First-principles data

Crystal & Symmetry & System & Theory & Remark & Result & observed \\
\hline
Ag$_{5}$Br$_{2}$F$_{5}$ & P$\bar{1}$ & - & r2SCAN shifted to the HSE06 gap & - & static refractive index n(0) 4.37; ε$_{∞}$ 19.1; long-wavelength Δn 2.747; birefringence value (Δn) at λ = 589 nm 0.974; direct absorption onset at α = 1 μm⁻¹ 0.56 eV & - \\
PbCd$_{4}$S$_{3}$Se$_{2}$ & C2/m & - & HISS+SOC & - & calculated energy gap 1.2 eV & - \\
HfZrMoTe$_{6}$ & P3m1 & - & DFT-LDA & - & DOS within ~0.2 eV of E$_{F}$ 0.404 states/eV per atom & - \\
Nb2Rh2InSb & I-42d & electrons & r2SCAN + spin-orbit coupling & The undoped crystal's own electrons and holes change the coefficient by 10 μV/K or more up to 10¹⁸ per cm³ at 600 K and up to 10¹⁹ at 900 K, and the second set's often at heavier doping and lower temperature too. Those values hang on the gap, and on giving electrons and holes the same relaxation time. HSE06 gives these bands a gap of 0.82 eV & thermopower at 300 K for a doping level of 1e+18 cm⁻³ -434 μV K⁻¹; thermopower at 300 K for a doping level of 1e+19 cm⁻³ -249 μV K⁻¹; thermopower at 300 K for a doping level of 1e+20 cm⁻³ -102 μV K⁻¹; thermopower at 300 K for a doping level of 1e+21 cm⁻³ -22 μV K⁻¹ & - \\
Sc$_{3}$Zr$_{2}$Al & Cmmm & - & r²SCAN & - & hyperbolic window width 0.00 eV; avg. Im ε$_{inter}$ for λ from 800 to 2500 nm 45 & - \\
hexagonal lithium iodate(10$\bar{1}$0) & - & thickness t = 9.4 Å & vdW-DF-C09 & - & surface electron affinity (EA) 2.6 eV & - \\
Ba3GaAlSn2 & Imm2 & - & r2SCAN+D3(BJ)-ATM+SOC & - & calculated energy gap 0.0 eV & - \\
Mo$_{2}$CrSi & Ama2 & - & r²SCAN & - & Néel temperature T$_{N}$ 292 K; T$_{MF}$ 422 K; width of the magnon spectrum 398 meV; max. magnon speed 77 km s⁻¹; min. magnon speed 40 km s⁻¹ & - \\
Ta$_{2}$WO$_{6}$ & P4$_{2}$/mnm & - & r2SCAN+U & - & mean atomic volume 12 Å³ per atom & - \\
GdPdP & P63/mmc & - & r²SCAN & - & Gd-5d N(E$_{F}$) per eV per Gd atom 0.50; Gd-4f N(E$_{F}$) per eV per Gd atom 0.020; Pd-4d N(E$_{F}$) per eV per Pd atom 0.094; P-3p N(E$_{F}$) per eV per P atom 0.10 & - \\
PdPt$_{6}$Cu & P4/mmm & - & r²SCAN & - & optical reflectivity R at 450 nm 69 %; optical reflectivity R at 550 nm 75 %; optical reflectivity R at 633 nm 77 %; optical reflectivity R at 650 nm 77 % & - \\
MgSnCoF$_{6}$(11$\bar{2}$0) & P312 & thickness t = 10.6 Å & HISS & - & total magnetic moment per atom 0.3 μB/atom & - \\
tungsten dioxide & C2/c & - & r2SCAN+U & - & ΔE$_{f}$ -1.8 eV atom⁻¹ & WO2 (P21/c): formation enthalpy = -589.9 kJ/mol (298 K) \\
Ir2AuGa2 & P4/mbm & - & r²SCAN & - & calculated band gap with SOC 0.00 eV & - \\
MgGa$_{2}$GeN$_{4}$ & I$\bar{4}$2m & - & a hybrid's calculation of manganese's light (HSE06 ΔSCF on r2SCAN+U's structure, scaled to measurement) & - & E$_{em}$(Mn²⁺) 2.014 eV & - \\
TaSi$_{2}$ in contact with Si(110), with N segregation & - & - & r2SCAN with HSE06 band edges & this method failed its lab check & electron injection barrier 0.44 eV; hole injection barrier 0.68 eV & - \\
Ce$_{3}$Pu$_{2}$O$_{9}$ & I$\bar{4}$m2 & - & r2SCAN+U & - & ΔE$_{f}$ -3.7 eV atom⁻¹ & - \\
scheelite-type barium molybdate & - & carbon substituting for oxygen (C$_\text{O}$) & DD-RSH-CAM & further charges may be stable & (4+/2+) charge transition level above the VBM 4.02 eV; (4+/2+) charge transition level below the CBM 3.43 eV; (2+/+) charge transition level above the VBM 4.36 eV; (2+/+) charge transition level below the CBM 3.08 eV; (+/0) charge transition level above the VBM 5.07 eV; (+/0) charge transition level below the CBM 2.38 eV & - \\
FeNi$_{2}$ & C2/m & - & r2SCAN + spin-orbit coupling & - & MAE/V 0.095 MJ/m³; E$_{MAE}$ 0.0065 meV per magnetic atom; anisotropy field 0.15 T; dimensionless magnetic hardness (κ) 0.22; BH_max limit 172 kJ/m³; magnetic polarization J (spin only) 1.58 T & FeNi2 (alloy, Fm-3m): saturation moment per atom = 1.444 μB (2 K, SQUID) \\
SrCaO2 & I41/amd & holes & HSE06 + spin-orbit coupling & - & maximum power factor divided by relaxation time at 300 K 41 ×10¹⁰ W/(m K² s); maximum power factor divided by relaxation time at 600 K 99 ×10¹⁰ W/(m K² s); maximum power factor divided by relaxation time at 900 K 130 ×10¹⁰ W/(m K² s) & - \\
Ag$_{5}$Hg$_{4}$P$_{8}$Cl$_{5}$(001) & C2/m & a half-occupied layer of Ag termination above 2 Cl & r²SCAN & - & mean tensile surface stress (τ$_{11}$ + τ$_{22}$)/2 0.3 N/m & - \\
V$_{6}$Ge$_{2}$P & P$\bar{6}$2m & - & PET-OMat-S (machine-learned potential) & - & lowest Γ-point phonon frequency excluding acoustic modes (imaginary reported as negative) 103.7 cm⁻¹ & - \\
C$_{4}$H$_{16}$Cl$_{6}$N$_{2}$Pt & Immm & -2.4% strain along the [100] axis, no transverse cell relaxation & WC & doubtful & harmonic mean of the directional hole effective masses 4.758 m_0 & - \\
C8H14CdO12 & P-1 & - & HSE & - & calculated minimum direct band gap 4.58 eV; calculated band gap with SOC 4.55 eV & - \\